crystal & space group & theory & result & measured \\
\hline
delafossite LaCuO$_2$ & - & DFT (r2SCAN) & lattice constant a 3.845 angstrom; lattice parameter c 16.95 angstrom; density 5.383 g/cm3; avg. NN distance r$_{NN}$ 1.964 angstrom & a = 3.83, c = 17.1 Å (diffraction) \\
CsMoF4 & P-62m & DFT (r2SCAN) & net spin moment 0.0 μB per atom & - \\
orthorhombic AgTaO3 & Cmcm & hybrid DFT (HSE06) & theoretical minimum direct band gap 3.36 eV; density 9.19 g/cm3; energy relative to competing phases 9 meV atom⁻¹ & AgTaO3 (perovskite type): density 9.244 g/cm³ (X-ray cell volume) \\
Mg$_3$Hg & P6$_3$/mmc & DFT (r2SCAN) & solar absorptivity of a planar surface 19 %; plasmonic quality factor −ε$_1$/ε$_2$ at 300 nm 3.59; 300 nm reflectivity 84 %; visible light transmission (VLT) at 10 nm film thickness 17 % & - \\
B2 LuAu & Pm-3m & PET-OMAD-S (machine-learned potential) & formation energy from the elements -0.9 eV per atom & - \\
YZrN$_2$ & I4$_1$/amd & DFT (r2SCAN) & formation energy from the elements -1.9 eV per atom & - \\
LiMg$_6$CrO$_8$ & P4/mmm & r²SCAN+U & density 3.81 g/cm3; energy relative to competing phases 38 meV atom⁻¹ & - \\
Rb$_4$AgPbBi$_2$ & Pma2 & r²SCAN+rVV10 & density 5.46 g/cm3; energy relative to competing phases 49 meV atom⁻¹; E$_{coh}$ 2.21 eV per atom; Fermi-level density of states 0.11 per eV per atom & - \\